First-principles data

crystal	space group	system	experiment	theory	result
Pb₅S₂Se₂Te	C2/m	-	-	HSE06 hybrid DFT	unit-cell parameter a 13.74 Å; b 6.204 Å; c-axis lattice parameter 9.717 Å; ρ_calc 7.842 g/cm³; average nearest-neighbor distance 2.974 Å; ∠(a, c) of the conventional cell 134.9 °
magnesium sulfate	I4̄	-	MgSO4 (orthorhombic): density 2.93 g/cm³	HSE06 hybrid DFT	unit-cell parameter a 5.267 Å; c-axis lattice parameter 7.653 Å; ρ_calc 1.883 g/cm³; average nearest-neighbor distance 1.536 Å; separation of the closest pair of atoms 1.458 Å
YSeF	P21/m	-	a = 9.962 Å (X-ray diffraction, on the paper's own axes)	r2SCAN meta-GGA	unit-cell parameter a 9.983 Å; b 4.085 Å; c-axis lattice parameter 13.03 Å
9R-barium ruthenate	-	under uniaxial strain of -1.2% in the [112̄0] direction	unstrained BaRuO3 (R-3m): a = 5.755, c = 21.621 Å (diffraction)	r2SCAN meta-GGA	unit-cell parameter a 5.754 Å; c-axis lattice parameter 21.60 Å; ρ_calc 6.970 g/cm³; average nearest-neighbor distance 2.158 Å; shortest Ru–neighbor distance in the first coordination shell 1.968 Å; maximum distance from Ru to its first-shell neighbors 2.005 Å
Ga₃Al₂As₃Sb₂	Cm	Te incorporated on the As sublattice (Te_As) (next to 1 Al and 3 Ga), 1 out of 9	-	r2SCAN meta-GGA	unit-cell parameter a 13.80 Å; b 4.229 Å; c-axis lattice parameter 10.18 Å; ⟨dNN⟩ (dopant site, 4-fold coordination) 2.732 Å; change in average atomic volume 2.366 %
cobalt monosilicide	P2₁/c	Ir incorporated on the Co sublattice (Ir_Co), 1 out of 16	-	r2SCAN meta-GGA	unit-cell parameter a 4.336 Å; b 4.355 Å; c-axis lattice parameter 5.180 Å; ⟨dNN⟩ (dopant site, 13-fold coordination) 2.584 Å; change in average atomic volume 2.030 %
SnGeS₃	P3̄1m	-	SnGeS3 (monoclinic, P21/c): density 3.879 g/cm³ (calculated from X-ray cell)	r2SCAN+rVV10	unit-cell parameter a 6.389 Å; c-axis lattice parameter 6.488 Å; ρ_calc 4.163 g/cm³; average nearest-neighbor distance 2.330 Å
Nb3Te4	P63/m	-	a = 10.671, c = 3.647 Å (X-ray powder diffraction)	r2SCAN meta-GGA	unit-cell parameter a 10.80 Å; c-axis lattice parameter 3.667 Å; ρ_calc 7.068 g/cm³; average nearest-neighbor distance 2.807 Å
ZnB12O14(OH)10	P21/c	-	-	BLYP	unit-cell parameter a 11.894 Å; b 8.754 Å; c-axis lattice parameter 8.890 Å; β 101.82 °
Be4CdTe5	I-4m2	+1.6% uniaxial strain along [001]	-	HSE06 hybrid DFT	unit-cell parameter a 4.055 Å; c-axis lattice parameter 30.11 Å; ρ_calc 5.276 g/cm³; average nearest-neighbor distance 2.493 Å; shortest Be–neighbor distance in the first coordination shell 2.451 Å; maximum distance from Be to its first-shell neighbors 2.470 Å
distrontium iridium tetroxide	I4/mmm	at a pressure of 15 GPa	Sr2IrO4 (K2MgF4 type, I4/mmm) at ambient pressure: a = 3.89, c = 12.92 Å	r2SCAN meta-GGA	unit-cell parameter a 3.830 Å; c-axis lattice parameter 12.28 Å; ρ_calc 7.954 g/cm³; average nearest-neighbor distance 2.063 Å; average distance from the Ir site to its 6 nearest neighbors 1.953 Å
Bi₂OS₂	P4/nmm	Sb incorporated on the Bi sublattice (Sb_Bi) (4-fold site), 12.5% Sb substitution	-	HSE06+D3	unit-cell parameter a 3.911 Å; c-axis lattice parameter 13.96 Å; ⟨dNN⟩ (dopant site, 4-fold coordination) 2.193 Å; change in average atomic volume -0.887 %
indium zirconium fluoride In₂ZrF₆	P3̄m1	-	-	r2SCAN+rVV10	unit-cell parameter a 6.101 Å; ρ_calc 4.577 g/cm³; average nearest-neighbor distance 2.119 Å
MgZn₃S₃Te	Pm	-	-	r2SCAN meta-GGA	unit-cell parameter a 6.546 Å; b 3.990 Å; c-axis lattice parameter 6.894 Å
GaAl₄BP₆	Cm	under uniaxial strain of +2% in the [010] direction	-	r2SCAN meta-GGA	unit-cell parameter a 19.48 Å; b 3.812 Å; c-axis lattice parameter 6.172 Å; ρ_calc 2.712 g/cm³; average nearest-neighbor distance 2.243 Å; shortest P–neighbor distance in the first coordination shell 1.989 Å
TaNb₅AsP₅	Imm2	-	-	r2SCAN meta-GGA	unit-cell parameter a 3.349 Å; b 3.358 Å; c-axis lattice parameter 34.58 Å; ρ_calc 7.475 g/cm³; average nearest-neighbor distance 2.544 Å
Li2SO4·H2O	P21	-	a = 5.448, b = 4.834, c = 8.141 Å (single crystal, 90 K, single-crystal X-ray diffraction, on the paper's own axes)	vdW-DF3-opt2	unit-cell parameter a 5.452 Å; b 4.807 Å; c-axis lattice parameter 8.136 Å; β 107.02 °
AgAlS2	P3m1	+1.5% biaxial strain in the (0001) plane	unstrained AgAlS2 (chalcopyrite, I-42d): density 3.94 g/cm³; unstrained AgAlS2 (P3m1): a = 3.5, c = 6.84 Å (diffraction)	r2SCAN meta-GGA	unit-cell parameter a 3.570 Å; c-axis lattice parameter 6.798 Å; ρ_calc 4.404 g/cm³; average nearest-neighbor distance 2.426 Å; shortest Ag–neighbor distance in the first coordination shell 2.427 Å; maximum distance from Ag to its first-shell neighbors 2.709 Å
antifluorite potassium selenide	Fm3̄m	-	a = 7.692 Å (antifluorite)	BLYP	unit-cell parameter a 7.858 Å
ZnS	P3m1	-	ZnS (wurtzite, P63mc): density 4.075 g/cm³	r2SCAN meta-GGA	unit-cell parameter a 3.809 Å; c-axis lattice parameter 43.60 Å; ρ_calc 4.134 g/cm³; average nearest-neighbor distance 2.333 Å
CdPb₄S₄Se	R3m	under uniaxial strain of +2.25% in the [112̄0] direction	-	r2SCAN meta-GGA	unit-cell parameter a 4.182 Å; c-axis lattice parameter 50.84 Å; ρ_calc 7.323 g/cm³; average nearest-neighbor distance 2.891 Å; shortest Pb–neighbor distance in the first coordination shell 2.933 Å; maximum distance from Pb to its first-shell neighbors 3.085 Å
Sc-Pd-Zn compound Sc₂PdZn	P4/mmm	-	-	DFT (PBEsol)	unit-cell parameter a 3.297 Å; c-axis lattice parameter 6.506 Å; ρ_calc 6.146 g/cm³; average nearest-neighbor distance 2.836 Å; average bond length from Pd to its 8 closest atoms 2.830 Å
cadmium mercury zinc sulfide Cd₂HgZnS₄	Pm	(001) plane strained biaxially by +1.5%	-	r2SCAN meta-GGA	unit-cell parameter a 6.778 Å; b 4.124 Å; c-axis lattice parameter 6.970 Å; ρ_calc 5.277 g/cm³; average nearest-neighbor distance 2.456 Å; shortest Hg–neighbor distance in the first coordination shell 2.551 Å
Zr₂TeSe	Pmc2₁	-	-	r2SCAN meta-GGA	unit-cell parameter a 3.694 Å; b 6.852 Å; c-axis lattice parameter 7.241 Å; ρ_calc 7.049 g/cm³; average nearest-neighbor distance 2.784 Å; average bond length from Zr to its 8 closest atoms 2.970 Å